{"compound": "MgPt12In3", "space_group": "P4/mmm", "method": "DFT (r2SCAN)", "field gradient Vzz (Mg) [×10²¹ V/m²]": -0.08, "field gradient's asymmetry (Mg)": 0.00, "quadrupole coupling size (Mg) [MHz]": 0.392, "highest NQR line (Mg) [MHz]": 0.118}
{"compound": "ordered ZnS0.2Se0.8", "space_group": "I-4", "method": "DFT-PBEsol", "elastic constant C13 [GPa]": 55.21, "elastic constant C33 [GPa]": 92.38, "elastic constant C44 [GPa]": 41.23, "Poisson's ratio (Hill average)": 0.307, "longitudinal speed of sound in a polycrystal [km/s]": 4.562, "transverse speed of sound in a polycrystal [km/s]": 2.408}
{"compound": "CaBi2ZrO6 (calcium bismuth zirconium oxide)", "space_group": "R3", "method": "DFT-PBEsol", "static dielectric constant": 37.3}
{"compound": "CaLaIn6 intermetallic", "space_group": "Fm-3m", "system": "(100)-oriented surface", "method": "DFT (r2SCAN)", "surface energy [J/m²]": 0.70}
{"compound": "sulfur trioxide (001) surface", "space_group": "P21/c", "system": "O termination above O and SO, from the bulk band edges", "method": "hybrid DFT (HSE06)", "surface ionization energy [eV]": 10.59}
{"compound": "BaS2F10", "space_group": "C2/c", "method": "r2SCAN + spin-orbit coupling", "valence spin splitting [meV]": 0.00, "valence spin splitting coefficient α [eV Å]": 0.00, "conduction spin splitting [meV]": 0.00, "conduction spin splitting coefficient α [eV Å]": 0.00}
{"compound": "C16 FeZr2 (101) surface", "system": "Zr termination above Fe", "method": "DFT (r2SCAN)", "outer atoms move out from slab middle (Zr) [Å]": -0.10}
{"compound": "CoMnO4", "space_group": "C2/m", "method": "r2SCAN+U+rVV10", "magnetisation [T]": 0.76}
{"compound": "In3Al3GaSbAs6", "space_group": "Cm", "method": "hybrid DFT (HSE06)", "hole mass (harmonic mean over directions) [m_e]": 0.312, "energy of mixing from In3Ga4SbAs6 and In3Al4SbAs6 in the Cm structure [meV/atom]": -2.747}
{"compound": "Y4ZnGa3", "space_group": "Im-3m", "method": "r2SCAN, with independent particles", "film's extinction coefficient k at 365 nm": 2.96, "film's refractive index n at 365 nm": 1.70}
{"compound": "CsCuSe (cesium copper selenide)", "space_group": "P63/mmc", "method": "DFT-PBEsol", "remark": "without LO-TO splitting", "highest zone-center phonon [cm⁻¹]": 189}
{"compound": "SiO2", "space_group": "I-42d", "method": "DFT (r2SCAN)", "elastic constant (C11) [GPa]": 89.9, "elastic constant (C12) [GPa]": -42.2, "elastic constant (C13) [GPa]": 16.3, "elastic constant (C33) [GPa]": 91.8, "elastic constant (C44) [GPa]": 24.3, "elastic constant (C66) [GPa]": 32.4}
{"compound": "V5Se4 (vanadium selenide)", "space_group": "C2/m", "method": "DFT (r2SCAN)", "states at the Fermi level per eV per atom of its element (V 3d)": 0.035, "states at the Fermi level per eV per atom of its element (Se 4p)": 0.005}
{"compound": "Y2IrAgC", "space_group": "P4/mmm", "method": "DFT (r2SCAN)", "bulk modulus [GPa]": 123}
{"compound": "La3Mg4Ga4", "space_group": "Immm", "method": "DFT (r2SCAN)", "states at the Fermi level per eV per atom of its element (La 5d)": 0.54, "states at the Fermi level per eV per atom of its element (La 4f)": 0.056, "states at the Fermi level per eV per atom of its element (Ga 4s)": 0.014, "states at the Fermi level per eV per atom of its element (Ga 4p)": 0.34}
{"compound": "RhIrO4 (rhodium iridium oxide)", "space_group": "I41md", "method": "DFT (r2SCAN)", "colour CIELAB (L*)": 55, "colour CIELAB (a*)": 2, "colour CIELAB (b*)": -5, "colour CIELAB (C*)": 6}
{"compound": "RbZn4P3", "space_group": "P4/mmm", "method": "DFT (r2SCAN)", "bulk over shear modulus": 1.69, "longitudinal sound speed [km/s]": 4.17, "transverse sound speed [km/s]": 2.40, "mean sound speed [km/s]": 2.67, "Debye temperature [K]": 289, "minimum lattice thermal conductivity [W/(m K)]": 0.66}
{"compound": "WMo2Al8 intermetallic", "space_group": "C2/m", "method": "DFT (r2SCAN)", "colour CIELAB (L*)": 77, "colour CIELAB (a*)": -2, "colour CIELAB (b*)": 0.00, "colour CIELAB (C*)": 2}
{"compound": "NiCr2O4", "space_group": "Fd-3m", "method": "DFT (r2SCAN)", "remark": "in the listed cell's axes, as a mean over any domains of the calculated I4_1md structure", "elastic constant C11 [GPa]": 260, "elastic constant C12 [GPa]": 168, "elastic constant C13 [GPa]": 168, "elastic constant C33 [GPa]": 260, "elastic constant C44 [GPa]": 77.9, "elastic constant C66 [GPa]": 77.9, "experiment": "C11 252 GPa (spinel), C12 140 GPa (spinel), C44 83.5 GPa (spinel)"}
{"compound": "Pt3Ti gate on a-HfO2", "method": "DFT (r2SCAN)", "remark": "a learned potential made the glass; this method failed a lab check: effective work function on HfO₂", "effective work function [eV]": 4.58}
{"compound": "Zr2Pd2InSb", "space_group": "I-42d", "method": "LAK", "remark": "doubtful: it includes the strain energy of another functional's geometry", "formation energy [eV per atom]": -0.68}
{"compound": "Mn6O7F5", "space_group": "Cm", "method": "r2SCAN+U", "calculated least direct gap [eV]": 1.64}
{"compound": "cubic lanthanum dihydride", "method": "DFT-PBEsol", "phonon-limited resistivity at 300 K [μΩ cm]": 15.9, "experiment": "resistivity 30 μΩ cm (295 K)"}
{"compound": "Bi2Sb2TeSe5S2", "space_group": "Cm", "method": "hybrid DFT (HSE06)", "calculated least direct gap [eV]": 1.21}